ThZnPN (P4/nmm) by DFT-r2SCAN => volume 18.0 Å³ per atom
TiSiO4 (titanium orthosilicate) (Cmmm), +0.8% (001) biaxial strain by rigid-ion Morse (force field) => volume 9.5 Å³ per atom
InAlSb2 (P-4m2), +2.4% [001] uniaxial strain by PET-MAD-S 1.6+D3(BJ) (machine-learned potential) => volume 31.8 Å³ per atom
CuCoF6 (C2/c) by r2SCAN+U => volume 11.0 Å³ per atom
CoNiSi2Ge2 (P4mm), 1/1 superlattice by DFT-PBE => volume 14.2 Å³ per atom
Ra2P2Se6 (P21/c) by r2SCAN+rVV10 => volume 29.5 Å³ per atom
CuAl (P3m1) by DFT-r2SCAN => volume 13.5 Å³ per atom [experiment: CuAl (C2/m): volume = 14.03 Å³/atom (diffraction)]
rocksalt indium monotelluride by DFT-r2SCAN => volume 30.2 Å³ per atom [experiment: volume = 29.22 Å³/atom (diffraction)]
half-Heusler LiCdP (F-43m) by DFT-r2SCAN => volume 18.9 Å³ per atom
γ-titanium aluminide (P4/mmm), -1% [110] uniaxial strain by DFT (LDA) => volume 15.3 Å³ per atom
LiTiIr2 (P4/mmm) by DFT-r2SCAN => volume 13.5 Å³ per atom
NiAs-type SnCu by DFT-r2SCAN => volume 18.6 Å³ per atom [experiment: volume = 19.33 Å³/atom (diffraction)]
MoO2Cl2·H2O (P21/m) by DFT-r2SCAN => volume 15.7 Å³ per atom [experiment: MoH2Cl2O3 (Pmn21): volume = 15.51 Å³/atom (diffraction)]
Na2(BF4)(BH4) (Amm2) by DFT-r2SCAN => volume 11.1 Å³ per atom
alpha-quartz silicon dioxide by BKS (force field) => volume 12.7 Å³ per atom [experiment: volume = 12.54 Å³/atom (diffraction)]
MgZr6CdAl2 (Cmmm) by DFT-r2SCAN => volume 21.1 Å³ per atom
TaWC (P3m1) by DFT-r2SCAN => volume 13.1 Å³ per atom
gahnite (zinc aluminate) by DFT (LDA) => volume 9.2 Å³ per atom [experiment: volume = 9.46 Å³/atom (diffraction)]
HgF (mercury(I) fluoride) (I4/mmm) by r2SCAN+rVV10 => volume 17.8 Å³ per atom [experiment: volume = 18.25 Å³/atom (diffraction)]
galena (lead sulphide), under 2 GPa by DFT-PBEsol => volume 24.9 Å³ per atom [experiment: PbS (Fm-3m) at ambient pressure: volume = 26.06 Å³/atom (250 K, diffraction)]
zincblende silicon carbide, +1.6% [110] uniaxial strain by EDIP (force field) => volume 10.5 Å³ per atom [experiment: unstrained SiC (F-43m): volume = 10.35 Å³/atom (diffraction)]
AlBAs2 (P-4m2), +0.5% [100] uniaxial strain by optB88-vdW => volume 18.8 Å³ per atom
FeSi (iron monosilicide) (P21/c) by DFT-r2SCAN => volume 10.9 Å³ per atom
cubic Na3SbSe4 (I-43m) by PET-OMat-S (machine-learned potential) => volume 27.0 Å³ per atom [experiment: volume = 26.38 Å³/atom (diffraction)]